Computed values

trigonal Mo2C in P-3m1 by DFT (PBE) -> formation energy -0.07 eV per atom; vs measured: Mo2C (phase not stated): formation enthalpy -11 kcal/mol (298 K, combustion calorimetry)
cubic NiPd4Cu3 in Im-3m, spin-unpolarized by DFT (r2SCAN) -> calculated band gap 0.00 eV
rhombohedral NaCrTc2O6 in R3 by r2SCAN+U -> largest atomic moment 2.38 μB, magnetisation 0.00 T, lead of parallel spins over the best other order -111.8 meV per magnetic atom
rhombohedral CsIrF6 in R-3 by DFT (r2SCAN) -> density 5.15 g/cm³, energy above competing phases -71 meV/atom, cohesive energy 3.80 eV/atom
spinel Mg2SiO4, biaxially strained by +0.8% in the (001) plane by DFT (PBEsol) (remark: without LO-TO splitting) -> highest zone-center phonon 801 cm⁻¹; vs measured: unstrained Mg2SiO4 (Fd-3m): highest zone-centre phonon 834 cm⁻¹ (Raman)
β1-Ni3Si by DFT (PBEsol) -> lowest optical phonon at the zone centre (negative if imaginary) 208.7 cm⁻¹
tetragonal CsAuI2Br in I4/mmm by r2SCAN+rVV10 -> formation energy -0.89 eV per atom
Ti3RhC2 in P63/mmc by DFT (r2SCAN) -> bulk modulus 221 GPa
K2Na4S3 in I4/mmm by DFT (r2SCAN) -> volume 24.9 Å³ per atom
hexagonal YHSe in P-62m by DFT (PBE) -> density 5.23 g/cm³, energy above competing phases 178 meV/atom, cohesive energy 4.30 eV/atom
tetragonal Rh6Te in P4/mmm by DFT (PBE) -> bulk modulus 183 GPa
orthorhombic Li2MgPdO3 in Pmmn by DFT (r2SCAN) -> formation energy -1.89 eV per atom
CsLuO2 in P63/mmc by hybrid DFT (HSE06) -> magnetic moment 0.00 μB per atom
LuOF in P4/nmm by DD-r2SCANH with spin-orbit coupling -> calculated band gap 7.80 eV
cubic CdO in Fm-3m, uniaxially strained by +1.6% along [111] by PET-MAD-S 1.6 (machine-learned potential) -> energy relative to the unstrained cell 1.522 meV/atom, uniaxial stress, positive in tension 2.393 GPa
tetragonal NiRu in P4/mmm by AM05 -> resistivity times mean free path, ρλ (in the basal plane) 4.289 10⁻¹⁶ Ω m², resistivity times mean free path, ρλ (along c) 4.441 10⁻¹⁶ Ω m²